Compound & Space group & Case & Theory & Remark & Result & expt. \\
\hline
tetragonal Al2Pt2Pd & P4/mbm, no. 127 & - & r2SCAN & - & partial DOS of Pd 4d states at E_F per eV and Pd atom 0.34; partial DOS of Pt 5d states at E_F per eV and Pt atom 0.21; partial DOS of Al 3p states at E_F per eV and Al atom 0.30 & - \\
La2MgNi2 & Immm & - & r2SCAN & - & volume per atom 22.3 Å3/atom & - \\
monoclinic In2Cu2Te3S & C2, no. 5 & holes & HSE06 with spin–orbit coupling & - & Seebeck coefficient at 300 K and a carrier concentration of 1e+18 cm⁻³ 397 μV/K; Seebeck coefficient at 300 K and a carrier concentration of 1e+19 cm⁻³ 220 μV/K; Seebeck coefficient at 300 K and a carrier concentration of 1e+20 cm⁻³ 106 μV/K; Seebeck coefficient at 300 K and a carrier concentration of 1e+21 cm⁻³ 39 μV/K & - \\
monoclinic InLuO2F2 & Pc, no. 7 & - & PBEsol & doubtful & directionally averaged hole effective mass (harmonic mean) 1.603 m₀ & - \\
orthorhombic AgCu2Pd & Cmmm, no. 65 & - & r2SCAN & - & average interband contribution to Im(ε) in the 800–2500 nm range 20 & - \\
Sn2SSe2Te & P3m1 & - & rev-vdW-DF2 & - & C33 27.77 GPa; C44 9.53 GPa; isotropic Poisson ratio (VRH) 0.315 & - \\
cubic SnPtTa6 & Pm-3, no. 200 & - & r2SCAN & - & ε″ (interband, 3 eV) 18; ε″ (interband, 5 eV) 12 & - \\
rhombohedral Ca8SrAs6 & R-3, no. 148 & - & r2SCAN+rVV10 and r2SCAN & - & valence-band Fröhlich constant 1.57; h⁺ polaron binding energy 43 meV; m_pol (holes) 0.94 m₀; averaged LO-phonon energy E_LO 27 meV & - \\
monoclinic Ga2Zn4Y3 & C2/m, no. 12 & - & r2SCAN & - & C46 -4.0 GPa & - \\
tetragonal MoSi2(110)/α-Mg3Sb2(0001) interface & - & - & r2SCAN+rVV10 & this method failed a lab check: work of separation & work of separation 1.66 J m-2 & - \\
monoclinic TcCs2I4Br2 & C2/m, no. 12 & - & r2SCAN+rVV10 & - & EFG V_zz (Br) 31.5 ×10²¹ V/m²; bromine electric field gradient (EFG) asymmetry parameter 0.09; Br quadrupolar coupling magnitude 235 MHz; highest ν_NQR(Br) 118 MHz & - \\
YRhPt & Imma & neutral Y-on-Pt antisite, 36-atom cell, from the pure elements & PET-OMat-S (machine-learned potential) & - & ΔE_f 1.88 eV & - \\
tetragonal RhRuGdGe2 & I-4m2, no. 119 & - & r2SCAN & - & local magnetic moment on Gd 7.11 Bohr magnetons & - \\
orthorhombic ZnCu2SiSe4 & Pmn21, no. 31 & Al_Zn center & HSE06 & - & transition level ε(+/0) measured from the VBM 1.73 eV; donor ionization energy (+/0) 0.02 eV & - \\
orthorhombic Ru2BaGe2 & Fddd, no. 70 & holes & HSE06 with spin–orbit coupling & - & Seebeck coefficient at 900 K and a carrier concentration of 1e+18 cm⁻³ 29 μV/K; Seebeck coefficient at 900 K and a carrier concentration of 1e+19 cm⁻³ 29 μV/K; Seebeck coefficient at 900 K and a carrier concentration of 1e+20 cm⁻³ 36 μV/K; Seebeck coefficient at 900 K and a carrier concentration of 1e+21 cm⁻³ 65 μV/K & - \\
tetragonal CrZrSi & I4/mmm, no. 139 & - & r2SCAN & - & Cr–Si nearest-neighbor distance 2.58 Å; Zr–Si nearest-neighbor distance 2.75 Å & - \\
CdPtSn2O6 & Cmmm & at 3 GPa & PBEsol & - & lowest ω_opt(Γ) (< 0 if imaginary) 65.95 cm⁻¹ & - \\
tetragonal O & I4/mmm, no. 139 & at 6 GPa & rev-vdW-DF2 & - & volume per atom 9.3 Å3/atom & - \\
orthorhombic NbIrCsO6 & Imma, no. 74 & - & r2SCAN shifted to the HSE06 gap & - & long-wavelength limit of the optical refractive index n_∞ 2.67; ε_∞ 7.10; 589 nm refractive index 2.59; optical birefringence (λ → ∞) 0.411; 589 nm birefringence 0.047; optical absorption edge at 1 μm⁻¹ (direct transitions only) 1.40 eV & - \\
cubic Al2Sc6CN & Fm-3m, no. 225 & +2.4% strain applied along the [111] axis & MS1 & - & calculated electronic band gap 0.00 eV & - \\
1L MoTe2/Y(10-10) interface & - & - & r2SCAN+rVV10 & the sheet didn't stay whole & unrelaxed work of adhesion 1.757 J m-2; interfacial spacing 2.346 Å; contact work function 3.454 eV; E_vac(with sheet) − E_vac(without sheet) 0.949 eV & - \\
rhombohedral Sc4Ba3O9 & R-3m, no. 166 & electron carriers & HSE06 with spin–orbit coupling & - & Seebeck coefficient at 300 K and a carrier concentration of 1e+18 cm⁻³ -688 μV/K; Seebeck coefficient at 300 K and a carrier concentration of 1e+19 cm⁻³ -490 μV/K; Seebeck coefficient at 300 K and a carrier concentration of 1e+20 cm⁻³ -294 μV/K; Seebeck coefficient at 300 K and a carrier concentration of 1e+21 cm⁻³ -113 μV/K & - \\
Zr2CuZn & P4/mmm & - & r2SCAN & - & Drude plasma frequency 3.90 eV; rms Fermi velocity ⟨v_F²⟩^(1/2) 3.10 ×10⁵ m/s; λ × ρ_0 11.1 ×10⁻¹⁶ Ω m²; minimum plasma frequency 3.87 eV; largest principal plasma frequency 3.95 eV; resistivity × MFP along the best axis 10.5 ×10⁻¹⁶ Ω m² & - \\
tetragonal SnAg3 & I4/mmm, no. 139 & - & PBEsol & - & volume per atom 18.2 Å3/atom & SnAg3 (Pmmn): volume = 18.49 Å³/atom (diffraction) \\